Calculated properties

We ran r²SCAN on ZrIrPdSn (F-43m) and found that its plasma frequency is 4.21 eV, its rms Fermi velocity is 4.41 ×10⁵ m/s and its resistivity times mean free path is 12.8 ×10⁻¹⁶ Ω m².
When NdOs2B2 (Fddd, no. 70) is calculated with r²SCAN, the unscreened plasma energy of free electrons is 2.86 eV, the least unscreened plasma energy over polarisations is 1.96 eV, the lowest plasmon is 17.50 eV, the sunlight absorbed by an opaque piece is 49 %, the daylight through a 10 nm film is 22 % and the width of hyperbolic range is 0.00 eV.
We ran r²SCAN on Sr2LaBiO6 (P21/c) (at 300 K) and found that its median free path (heat carriers) is 26 nm, its median speed (heat carriers) is 2.6 km/s and its median lifetime (heat carriers) is 6.9 ps.
When Ba4N2IBr (R-3m) is calculated with r2SCAN+rVV10, the electrons per atom (filled shells, Ba 5p) is 6.0, the band centre from the valence band top (filled shells, Ba 5p) is -12.67 eV, the electrons per atom (filled shells, N 2p) is 4.8, the band centre from the valence band top (filled shells, N 2p) is -0.51 eV, the electrons per atom (filled shells, I 5p) is 5.7 and the band centre from the valence band top (filled shells, I 5p) is -3.35 eV.
When ZrNb2Mn (Immm, no. 71) is calculated with r²SCAN, the lowest optical phonon at the zone centre (negative if imaginary) is 127.0 cm⁻¹.
When ordered CdSe0.25S0.75 (Pmn21, no. 31) is calculated with HSE, the computed least direct gap is 2.04 eV and the computed band gap with spin-orbit coupling is 2.00 eV.
We ran r²SCAN on PuPb2 (I41/amd, no. 141) and found that its largest spin moment within a sphere is 5.33 μB and its best other order less best altermagnet is -26 meV per magnetic atom.
We ran r²SCAN on BaCu4TiO(PO4)4 (P4212) (at 300 K) and found that its frequency below which heat is carried in 100 nm grains (50%) is 63 cm-1 and its frequency below which heat is carried in 100 nm grains (90%) is 263 cm-1.
We ran r²SCAN on V3NiAl2C (Fd-3m, no. 227) and found that its formation energy is -0.56 eV per atom.
We ran r²SCAN on SrYMg2 (P4/mmm, no. 123) and found that its unscreened plasma energy of free electrons is 3.59 eV, its least unscreened plasma energy over polarisations is 2.69 eV, its lowest plasmon is 10.12 eV, its plasmonic quality −ε1/ε2 at 633 nm is 0.37, its sunlight absorbed by an opaque piece is 42 % and its daylight through a 10 nm film is 40 %.
When GaAl2P3 (Cc, no. 9) is calculated with Boltzmann equation in r2SCAN, the ratio of the lattice thermal conductivity in r2SCAN at 300 K in the best direction to that in the worst is 1.13, the lattice thermal conductivity in r2SCAN at 300 K in the worst direction is 35.44 W/(m K), the mean width of the phonons, as a share of their frequency, in r2SCAN at 300 K is 0.4 % and the mean lattice thermal conductivity at 300 K by the Boltzmann equation in r2SCAN is 37.91 W/(m K).
When electrons in Ba2TiGe2O8 (P4bm) is calculated with r2SCAN + SOC, the Seebeck coefficient at 900 K (doping 1e+18 per cm³) is -802 μV/K, the Seebeck coefficient at 900 K (doping 1e+19 per cm³) is -603 μV/K, the Seebeck coefficient at 900 K (doping 1e+20 per cm³) is -405 μV/K and the Seebeck coefficient at 900 K (doping 1e+21 per cm³) is -209 μV/K.
We ran HSE06 + SOC on the AlxGa1−xP (x = 0.8125)/In0.1875Al0.6875Ga0.125P heterojunction, coherently strained to (001)-oriented GaP and found that its electron barrier from the first layer into the second is 0.030 eV, its hole barrier from the first layer into the second is -0.159 eV, its computed first layer's gap is 2.208 eV and its computed second layer's gap is 2.079 eV.
We ran r2SCAN with HSE06 band edges on Si on B's site in CsBF4 (Pnma) and found that its zero phonon line (hole capture at charge 0) is 6.85 eV, its relaxation energy (hole capture at charge 0) is 3.60 eV, its mean phonon energy (hole capture at charge 0) is 47 meV, its lower bound on the Huang Rhys factor (hole capture at charge 0) is 75.9, its classical barrier to nonradiative capture (hole capture at charge 0) is 0.74 eV and its emission peak if radiative (hole capture at charge 0) is 3.25 eV.
We ran r²SCAN on PtInF6 (P-1) and found that its vibrational free energy (50 K) is 49 meV/atom, its vibrational free energy (100 K) is 46 meV/atom, its vibrational free energy (200 K) is 32 meV/atom, its vibrational free energy (298 K) is 9 meV/atom, its vibrational free energy (600 K) is -102 meV/atom and its vibrational free energy (1000 K) is -305 meV/atom.
When ZrP (R3m, no. 160) is calculated with HSE, the volume is 18.4 Å³ per atom. In experiments on ZrP (Fm-3m), the volume is 18.30 Å³/atom (diffraction).
When ZrS (001) [P4/nmm] on top of KYS2 (10-14) [R-3m] is calculated with r2SCAN+rVV10 with HSE06 band edges (remark: this method failed a lab check: a barrier's change between two metals on one substrate), the electron barrier is 0.875 eV and the hole barrier is 2.38 eV.
We ran r²SCAN on Rh(Se2O5)(SeO4) (Cc, no. 9) and found that its energy above hull is 82 meV/atom, its cohesive energy is 3.60 eV/atom and its density is 4.42 g/cm³.
We ran r²SCAN on SrLa2GeN4 (Cmcm, no. 63) and found that its quadrupole coupling size (La) is 13.9 MHz, its highest NQR line (La) is 2.92 MHz, its field gradient Vzz (Ge) is -14.5 ×10²¹ V/m², its field gradient's asymmetry (Ge) is 0.41, its quadrupole coupling size (Ge) is 68.7 MHz and its highest NQR line (Ge) is 11.3 MHz.
We ran r2SCAN+U on Bi2FeTiO6 (P1, no. 1) and found that its formation energy is -1.97 eV per atom.
We ran HSE on ottemannite Sn2S3 (Pnma, no. 62) and found that its computed band gap is 1.24 eV. Experimentally, Sn2S3 (Pnma) has a band gap of 1.14 eV (powder, optical measurement).
When RaY2F8 (C2/m) is calculated with r2SCAN shifted to the HSE06 gap, the onset of direct absorption at 1 per μm is 9.57 eV, the computed onset above band gap is 0.21 eV, the onset of direct absorption at 10 per μm is 10.43 eV, the direct absorption at 589 nm is 0.00 per μm and the efficiency of an ideal solar cell 0.5 μm thick by direct absorption is 0.0 %.
When ordered Hf0.5Zr0.5S1.5Se0.5 (Pm, no. 6) is calculated with PET-OMat-S+D3(BJ) (machine-learned potential), the bulk modulus is 37 GPa.
We ran MACE-MPA-0 (machine-learned potential) on Pb7STe6 (R-3m, no. 166) and found that its elastic constant C44 is 30.46 GPa, its Poisson's ratio (Hill average) is 0.275, its longitudinal speed of sound in a polycrystal is 2.921 km/s, its transverse speed of sound in a polycrystal is 1.626 km/s and its elastic Debye temperature is 166.1 K.
When BaSr2Zn3O6 (C2, no. 5) is calculated with r2SCAN+rVV10, the formation energy is -2.33 eV per atom.
We ran revPBE+D3 on ZnTa2O6 (P42/mnm) and found that its lattice constant a is 4.766 Å and its lattice constant c is 9.222 Å.
We ran r2SCAN+rVV10 on a (10-10)-oriented BaCa2Sb2 surface (P-3m1, no. 164) (terminated by a half layer of Ba, with CaSb beneath) and found that its outer atoms move out from slab middle (Ba) is -0.35 Å.
We ran r²SCAN on TiCoIn (P-62m) and found that its field gradient Vzz (Ti) is -0.71 ×10²¹ V/m², its field gradient's asymmetry (Ti) is 0.98, its quadrupole coupling size (Ti) is 4.27 MHz, its highest NQR line (Ti) is 0.819 MHz, its field gradient Vzz (In) is 9.41 ×10²¹ V/m² and its field gradient's asymmetry (In) is 0.42.
When Ta3Ir4Cu (Pmmm, no. 47) is calculated with HSE, the formation energy is -0.56 eV per atom.
When Sn3S3Se2Te (P3m1) (-1.6% biaxial strain in the (0001) plane) is calculated with HSE06+D3(BJ), the computed band gap is 0.00 eV.
We ran PET-MAD, on structures that it relaxed and DFT didn't on a (11-20)-oriented TaPd24Cu2Zn10Al11 surface (P-3m1, no. 164) (remark: on the TaPd12Cu2Zn4Al5 side of (11−20), next to Al, Pd and Ta) and found that its barrier to splitting gaseous N2 by a learned potential, which relaxed the structures is 0.37 eV, its barrier to splitting adsorbed N2 by a learned potential, which relaxed the structures is 1.09 eV and its transition-state energy for splitting N2 by a learned potential, which relaxed the structures is 0.37 eV.
When 1L WSe2/Nb (100) is calculated with r2SCAN+rVV10, the unrelaxed work of separation is 1.43 J/m², the spacing is 2.35 Å, the work function of the contact is 3.64 eV and the change of vacuum level on adding the sheet is 0.402 eV.